Formula & Space group & System & Theory & Remark & Theoretical band-gap energy [eV] & lab value \\
\hline
C20H10Br8O4 & P-1, #2 & - & rVV10 & - & 2.02 & - \\
Li(H2SO4)3(HSO4) & P1, #1 & - & HSE06 & - & 8.15 & - \\
AgNbO3 & P4mm, #99 & - & HSE06 & - & 2.83 & AgNbO3 (phase not stated): band gap = 2.86 eV \\
La2Ru3Si5 & P4/mnc, #128 & - & r2SCAN & - & 0.00 & - \\
KYTeS & R3m, #160 & - & HSE06 & - & 1.99 & - \\
ZnTl2SiP4 & I-42m & - & r2SCAN & - & 0.80 & - \\
YbAu2Si2 & - & (100) film, about 11 Å thick & r2SCAN & 4f levels left out & 0.00 & - \\
CsTiF5 & Immm & - & HSE06 & - & 6.45 & - \\
LaC2 & C2/m, #12 & - & HSE06 & - & 0.00 & LaC2 (tI6 (CaC2 type), I4/mmm): band gap = 0 eV (a metal, no gap) \\
WSb2O6 & P2_1/c, #14 & - & DD-r²SCANH with spin-orbit coupling & - & 3.22 & WSb2O6 (P-1): band gap = 2.38 eV (nanostructure, UV-vis absorption edge of a suspension) \\
Ag15InGaP15N32 & I-4, #82 & - & r²SCANh & - & 2.71 & - \\
Cs3NpS4 & Cmmm, #65 & - & HSE06 & - & 1.43 & - \\
C2H6N8O3Pb & P2_1/c, #14 & - & r²SCAN+rVV10 & - & 4.24 & - \\
ordered In0.5Al0.5Sb & P-4m2, #115 & - & HSE06 & - & 1.15 & - \\
C2H9N4O5P & P-1, #2 & - & HSE06 & - & 6.38 & - \\
Bi0.5Lu1.5Ru2O7 & Fd-3m, #227 & statistically disordered mixed crystal & HSE06 & - & 1.39 & - \\